Task: estimate the SevenNet-l3i5 (machine-learned potential) result for IrCo3 (space group No. 221).
Answer: volume 11.5 Å³ per atom

Q: What does AM05 give for K2HgGeSe4 (space group No. 121)?
A: The volume is 28.2 Å³ per atom.

Task: estimate the r²SCAN result for delafossite ScAgO2 (space group R-3m).
Answer: volume 13.8 Å³ per atom

Q: What does r²SCAN give for Nb2VW (space group No. 123)?
A: The volume is 16.6 Å³ per atom.

Task: estimate the r²SCAN result for Zr4WZn3 (space group No. 123).
Answer: volume 18.6 Å³ per atom

Q: What does PBEsol give for ZrNiSi2 (space group No. 63)?
A: The volume is 14.3 Å³ per atom.

Task: estimate the r²SCAN result for Sc2Ti2GeSi (space group No. 99).
Answer: volume 18.4 Å³ per atom

Task: estimate the PET-OMAD-S (machine-learned potential) result for TiAl3-type Pd3In (space group I4/mmm).
Answer: volume 15.7 Å³ per atom

Q: What does PET-MAD-S 1.6 (machine-learned potential) give for FeB-type TiSi ((100)-plane biaxial strain: -0.8%)?
A: The volume is 14.7 Å³ per atom.

Task: estimate the r²SCAN+rVV10 result for MgSnTe2 (space group P4/mmm).
Answer: volume 29.1 Å³ per atom

Task: estimate the LDA result for GaSb4P2As3 (space group No. 44).
Answer: volume 26.8 Å³ per atom

Task: estimate the r²SCAN+rVV10 result for C20H16Br2CuN8O8 (space group P-1).
Answer: volume 10.2 Å³ per atom

Q: What does r²SCAN give for EuC2 (space group I4/mmm)?
A: The volume is 16.7 Å³ per atom.
As measured, EuC2 (C2/c) has a volume of 18.70 Å³/atom (298 K, diffraction).

Q: What does r²SCAN+D4 give for Nb3Se4 (space group No. 176)?
A: The volume is 21.8 Å³ per atom.
As measured, it has a volume of 21.48 Å³/atom (diffraction).

Task: estimate the r²SCAN+rVV10 result for Tl3InCl6 (space group P42/m).
Answer: volume 27.3 Å³ per atom

Q: What does r²SCAN+rVV10 give for (NH4)2TiF6 (space group No. 164)?
A: The volume is 8.0 Å³ per atom.
In experiments on it, the volume is 8.39 Å³/atom (diffraction).

Task: estimate the r²SCAN+rVV10 result for K9InSe7 (space group No. 14).
Answer: volume 32.4 Å³ per atom

Q: What does PBEsol give for Mg2NbN3 (space group No. 15)?
A: The volume is 12.2 Å³ per atom.

Task: estimate the PET-OMAD-S+D3(BJ) (machine-learned potential) result for C18H10Cl2O2S2 (space group P-1) (at 3 GPa).
Answer: volume 9.2 Å³ per atom
As measured, C18H10Cl2O2S2 (P-1) at ambient pressure has a volume of 11.20 Å³/atom (130 K, diffraction).

Task: estimate the r²SCAN result for Pd4AgAu (space group No. 13).
Answer: volume 15.8 Å³ per atom

Q: What does r²SCAN give for GdPdSb (space group No. 186)?
A: The volume is 22.9 Å³ per atom.

Q: What does LAK give for Li3VO4 (space group No. 215)?
A: The volume is 10.7 Å³ per atom.
In experiments on Li3VO4 (Pmn21), the volume is 10.65 Å³/atom (diffraction).

Task: estimate the r²SCAN result for MoPt2 (space group No. 71) ((010)-plane biaxial strain: +2%).
Answer: volume 15.4 Å³ per atom
In experiments on unstrained MoPt2 (Immm), the volume is 14.77 Å³/atom (diffraction).

Task: estimate the LDA result for Rh4Cu (space group I4/m).
Answer: volume 12.9 Å³ per atom

Q: What does SevenNet-l3i5 (machine-learned potential) give for La4N2O3 (space group C2/m) (+0.8% biaxial strain in the (001) plane)?
A: The volume is 19.4 Å³ per atom.

Task: estimate the HSE06 result for BaSc2Te4O12 (space group No. 2).
Answer: volume 17.2 Å³ per atom

Task: estimate the r²SCAN+rVV10 result for NbO(PO4) (space group P212121).
Answer: volume 14.0 Å³ per atom
In the lab, NbO(PO4) (P4/n) shows a volume of 11.97 Å³/atom (298 K, diffraction).

Task: estimate the optB86b-vdW result for C40 TaSi2.
Answer: volume 14.6 Å³ per atom
As measured, TaSi2 (P6422) has a volume of 14.47 Å³/atom (diffraction).

Task: estimate the HSE06 result for Ni2SnSb (space group No. 187).
Answer: volume 16.8 Å³ per atom

Q: What does LAK give for chalcopyrite MgSiN2 (space group I-42d) (+1.2% biaxial strain in the (001) plane)?
A: The volume is 10.7 Å³ per atom.

Task: estimate the r²SCAN result for LaV2O6 (space group No. 12).
Answer: volume 15.1 Å³ per atom

Task: estimate the r²SCAN result for ordered Cd0.5Hg0.5Se (space group No. 123) (under 0.5 GPa pressure).
Answer: volume 23.3 Å³ per atom